With r2SCAN, we obtain for CsN$_{2}$H$_{5}$ (space group Pnma) a valence-band separation E$_{v1}$ − E$_{v2}$ of 0.00 eV.
Calculations on MnAs$_{2}$O$_{4}$ (space group P4$_{2}$/mbc) with r²SCAN+U yield a magnetic moment per atom of 0.00 Bohr magnetons per atom.
With r2SCAN, we obtain for PtAu2Sn2Sb2 (space group C2/m) a mean Bader charge on platinum atoms of -0.93 e, a mean Bader charge on gold atoms of -0.68 e, a mean Bader charge on tin atoms of 0.76 e and a mean Bader charge on antimony atoms of 0.39 e.
Calculations on tricalcium disilicate (Ca$_{3}$Si$_{2}$O$_{7}$) (space group Ima2) with r2SCAN (remark: signs depend on the cell's orientation) yield a piezoelectric strain constant d15 of -7.7 pC/N, a piezoelectric strain constant d24 of -0.6 pC/N, a piezoelectric strain constant d31 of -2.0 pC/N, a piezoelectric strain constant d32 of 1.0 pC/N and a piezoelectric strain constant d33 of 0.5 pC/N.
With r²SCAN+SOC, we obtain for AlCoMnTa (space group F$\bar{4}$3m) (remark: The undoped crystal's own electrons and holes change the coefficient by 10 μV/K or more up to 10¹⁹ per cm³ at 600 K and up to 10²⁰ at 900 K, and the second set's often at heavier doping and lower temperature too. Those values hang on the gap, and on giving electrons and holes the same relaxation time. HSE06 gives these bands a gap of 1.33 eV) an intrinsic Seebeck coefficient at 300 K of 212 μV K⁻¹, an intrinsic Seebeck coefficient at 600 K of 99 μV K⁻¹ and an intrinsic Seebeck coefficient at 900 K of 27 μV K⁻¹.
With r²SCAN+SOC, we obtain for holes in NbGaSrO$_{5}$ (space group C2/c) a maximum power factor per unit relaxation time (PF/τ) at 300 K of 13 ×10¹⁰ W/(m K² s), a maximum power factor per unit relaxation time (PF/τ) at 600 K of 21 ×10¹⁰ W/(m K² s) and a maximum power factor per unit relaxation time (PF/τ) at 900 K of 25 ×10¹⁰ W/(m K² s).
Calculations on Zr3Au4Zn4 (space group Immm) with r2SCAN yield a mean Bader charge on zirconium atoms of 1.49 e, a mean Bader charge on gold atoms of -1.18 e and a mean Bader charge on zinc atoms of 0.06 e.
Calculations on a self-trapped hole polaron in Cd$_{2}$Na$_{3}$AsO$_{6}$ (space group C2/m) with r2SCAN yield an energy gain upon self-trapping of 0.41 eV, a trap level above the valence band edge of 1.05 eV and a lattice distortion energy of 0.64 eV.
With r2SCAN, we obtain for V$_\text{Ag}^{×}$ in Ag$_{6}$SiO$_{8}$Se (space group I4$_{1}$/amd) (Wyckoff 8e, x = 0, y = 0.25, z = 0.11, silver-rich growth conditions) a formation energy before relaxation of 0.91 eV and a total magnetic moment change ΔM of 0.0 Bohr magnetons.
Calculations on TbDy(PO4)2 (space group I-4m2) with r2SCAN yield an in-plane (ab) hole effective mass of 2.4 m_0 and a hole effective mass along the c axis of 8.3 m_0.
With PBEsol, we obtain for Y2GeO5 (space group Cmc21) (+2% biaxial strain in the (001) plane, other dimensions held) a calculated minimum direct band gap of 2.376 eV.
Calculations on RhInNa$_{2}$S$_{4}$ (space group R$\bar{3}$m) with r²SCANh yield a magnetic moment per atom of 0.00 Bohr magnetons per atom.
Calculations on PbCa$_{3}$Se$_{4}$ (space group Imma) with r2SCAN yield a hole conductivity effective mass (directional harmonic mean) of 0.210 m_0 and a total energy with respect to the P4/mmm-ordered phase of 0.070 meV atom⁻¹.
With r2SCAN, we obtain for MoTi$_{5}$B$_{4}$C$_{2}$N$_{2}$ (space group R$\bar{3}$m) a theoretical density of 5.51 g/cm3, a formation energy with respect to competing phases of 62 meV atom⁻¹, a cohesive energy (E$_{coh}$) of 6.78 eV/atom and a DOS at E$_{F}$ of 0.20 per eV per atom.
Calculations on ZnLaCa (space group I4mm) with r2SCAN yield a volume per atom of 30.8 Å³ per atom.
As measured, CdGeAs2 (I-42d) has a band gap of 0.57 eV. With r²SCAN+D3, we obtain for chalcopyrite cadmium germanium arsenide a calculated smallest direct gap of 0.19 eV.
With r2SCAN, we obtain for BiB$_{2}$O$_{5}$H (space group P3$_{1}$) a stiffness coefficient c$_{15}$ of -1.6 GPa.
With LDA, we obtain for C12H10P2Te2 (space group P1) a calculated minimum direct band gap of 0.974 eV.
Calculations on Ir$_{2}$CoAlY$_{2}$ (space group C2/m) with r2SCAN yield a reflectance at 589 nm of 57.90 %, a refractive index at 589 nm of 3.036, an imaginary refractive index (589 nm) of 3.543, a refractive index at 193 nm of 1.388 and an imaginary refractive index (193 nm) of 1.875.
Calculations on a tetragonal SnO (001)/cubic CaF$_{2}$ (110) stack with r²SCAN+rVV10 yield a work of separation of 0.303 J m⁻², a shortest nearest-neighbour distance across the interface of 3.32 Å and an interface dipole of -0.0615 eV.
With r²SCAN+rVV10, we obtain for a random substitutional alloy of Ge(Se$_{1-x}$S$_{x}$)$_{2}$ (x = 0.625) (space group I$\bar{4}$2d) a mean separation between nearest-neighbor germanium and selenium atoms of 2.36 Å and a mean separation between nearest-neighbor germanium and sulfur atoms of 2.23 Å.
Calculations on FeTi$_{5}$Sb$_{6}$ (space group P$\bar{3}$m1) with r2SCAN yield a theoretical density of 6.59 g/cm3, a formation energy with respect to competing phases of 28 meV atom⁻¹, a cohesive energy (E$_{coh}$) of 4.07 eV/atom and a DOS at E$_{F}$ of 0.63 per eV per atom.
With HSE06+SOC, we obtain for electron carriers in AlInN$_{2}$ (space group Pmc2$_{1}$) a Seebeck coefficient S at T = 900 K and doping concentration 1e+18 cm⁻³ of -445 μV K⁻¹, a Seebeck coefficient S at T = 900 K and doping concentration 1e+19 cm⁻³ of -252 μV K⁻¹ and a Seebeck coefficient S at T = 900 K and doping concentration 1e+20 cm⁻³ of -95 μV K⁻¹.
With r2SCAN, we obtain for scandium(III) sulfide (Sc$_{2}$S$_{3}$) (space group R$\bar{3}$) (T = 300 K) a third-order force as a percentage of the second-order force for classical thermal displacements of 18, a four-phonon scattering as a percentage of all scattering of heat-carrying phonons of 4 and a percentage of lattice thermal conductivity from wave-like tunnelling of 4.
With r2SCAN, we obtain for Sr3Mg7Zn4 (space group C2/m) an ε′(633 nm) of -15 and an optical dielectric constant (imaginary part, 633 nm) of 11.
Calculations on Al$_{3}$Zr$_{5}$Y (space group P6$_{3}$/mcm) with r2SCAN yield an Y 4d projected DOS at the Fermi level (states/eV per Y atom) of 0.96, a Zr 4d projected DOS at the Fermi level (states/eV per Zr atom) of 0.96 and an Al 3p projected DOS at the Fermi level (states/eV per Al atom) of 0.20.
Calculations on FeNa$_{2}$GeCl$_{6}$ (space group P1) with r²SCAN+U shifted to the HSE06 gap yield a static index of refraction (electronic only) of 1.90, an ε$_{∞}$ of 3.60, a refractive index at 589 nm of 1.96, a long-wavelength birefringence of 0.009, a birefringence Δn at 589 nm of 0.013 and an Abbe number of 19.
With r²SCAN and r²SCAN+rVV10, we obtain for MgIn2Te4 (space group I-4) an ε$_{∞}$ of 7.54, an ionic part of the relative permittivity of 2.77, a refraction index of 2.75, a n$_{max}$ − n$_{min}$ of 0.029, a sub-bandgap reflectance of 0.217 and an electronic polarizability of 40.3 Å³ per formula unit.
Calculations on LiTl2ScF6 (space group Fm-3m) with HSE06 yield a calculated energy band gap of 5.52 eV.
Calculations on CoRh2GeO6 (space group R3) with r²SCAN+U yield a stiffness coefficient c$_{15}$ of 1.9 GPa.
With r2SCAN, we obtain for Rh$_{3}$InSr$_{2}$O$_{8}$ (space group R3m) (T = 300 K) a lattice thermal conductivity κ$_{L}$ of an individual 100 nm crystallite along the a axis of 2.9 W/(m·K), an intragrain lattice thermal conductivity along b for a grain size of 100 nm of 2.9 W/(m·K) and a κ$_{L}$ along c in a single 100 nm grain of 1.1 W/(m·K).
With r2SCAN, we obtain for Ca$_{3}$Si$_{2}$P$_{4}$ (space group P2$_{1}$/c) (T = 300 K) a 50% thermal conductivity accumulation frequency of 66 cm-1 and a 90% thermal conductivity accumulation frequency of 148 cm-1.